Computed values

Sr2AuAs (Fm-3m), electrons by HSE06 + SOC -> thermoelectric power (TEP) at 600 K with doping of 1e+18 per cubic centimetre -603 μV/K, thermoelectric power (TEP) at 600 K with doping of 1e+19 per cubic centimetre -412 μV/K, thermoelectric power (TEP) at 600 K with doping of 1e+20 per cubic centimetre -224 μV/K, thermoelectric power (TEP) at 600 K with doping of 1e+21 per cubic centimetre -86 μV/K
Pr3O4Br (Cmcm) by r2SCAN+rVV10 (remark: 4f moments left out) -> net magnetic moment μ 0.0 μB/atom
MgGeF6 (Fm-3m) by SOGGA (remark: without LO-TO splitting) -> highest phonon wavenumber at q = 0 (without LO–TO splitting) 683 cm-1
NZP-type rubidium zirconium phosphate, scandium at the zirconium position by r2SCAN with HSE06 band edges (remark: further charges may be stable) -> (0/-) charge transition level above the VBM 1.53 eV, (0/-) charge transition level below the CBM 4.79 eV
Ta3V(PO4)6 (P1) by HSE06 hybrid DFT -> maximum magnitude of the atomic-sphere moment μ(V) 1.56 μB
RbLi2(BH4)3 (P6_222) by r2SCAN meta-GGA -> volume 10 Å³ per atom
Ca3Ni6RuB2 (R-3m) by r2SCAN meta-GGA -> number of 3d electrons per nickel atom in filled states 8.9, centre of gravity of the occupied Ni 3d states with respect to the Fermi energy -2.01 eV, number of 4d electrons per ruthenium atom in filled states 7.9, centre of gravity of the occupied Ru 4d states with respect to the Fermi energy -1.51 eV, number of 2p electrons per boron atom in filled states 2.8, centre of gravity of the occupied B 2p states with respect to the Fermi energy -4.23 eV
SrYCuTeS2 (Cmcm) by HSE06 hybrid DFT -> calculated smallest direct gap 1.50 eV, calculated SOC-corrected band gap 1.42 eV, calculated direct band gap with SOC 1.43 eV
TiNiSn (F-43m) by LAK -> volume 18 Å³ per atom; vs measured: volume 17.47 Å³/atom (diffraction)
Y4Au5In (P4/mmm), (110) facet, 5.0 Å slab by DFT (PBEsol) -> mean density of states in a window of roughly ±0.2 eV centred on EF 0.795 states/eV per atom
Ba2Zn3Al5 (Ibam) by r2SCAN meta-GGA -> bare intraband plasma frequency ħω_p 4.39 eV, lowest bare plasma energy over all polarisations 3.94 eV, lowest-energy plasmon 11.48 eV, negative of the ratio of the real to the imaginary part of the permittivity at 633 nm 0.04, solar-weighted absorptance of an optically thick sample 41 %, light transmittance τv of a 10 nm layer 22 %
InGaO3 (R-3), antisite indium on the gallium sublattice, in the growth regime where the defect forms most readily by r2SCAN with HSE06 band edges -> defect formation energy at the valence band maximum (q = 0) 0.37 eV
D011 nickel trialuminide by r2SCAN meta-GGA -> density 4.05 g/cc, E_hull (compound itself excluded from the hull) -12 meV/atom, atomization energy per atom 4.27 eV atom⁻¹, Fermi-level density of states 0.26 per eV per atom; vs measured: density 3.95 g/cm³ (ε)
CuGePTe (R3m) by WC -> elastic tensor component C13 51.67 GPa, elastic tensor component C33 115.5 GPa, elastic tensor component C44 26.42 GPa, Poisson's ratio (Hill) 0.416
Li3Ag2NpS6 (C2/m) by r2SCAN meta-GGA -> silver 4d density of states at the Fermi energy per eV per silver atom 0.27, neptunium 6d density of states at the Fermi energy per eV per neptunium atom 0.025, neptunium 5f density of states at the Fermi energy per eV per neptunium atom 0.34, sulfur 3p density of states at the Fermi energy per eV per sulfur atom 0.32
RbLiThCl6 (P-31c) by r2SCAN+rVV10 -> energy above the convex hull 57 meV/atom, atomization energy per atom 4.26 eV atom⁻¹, density 3.13 g/cc, heat of formation with spin-orbit effects included -2.402 eV atom⁻¹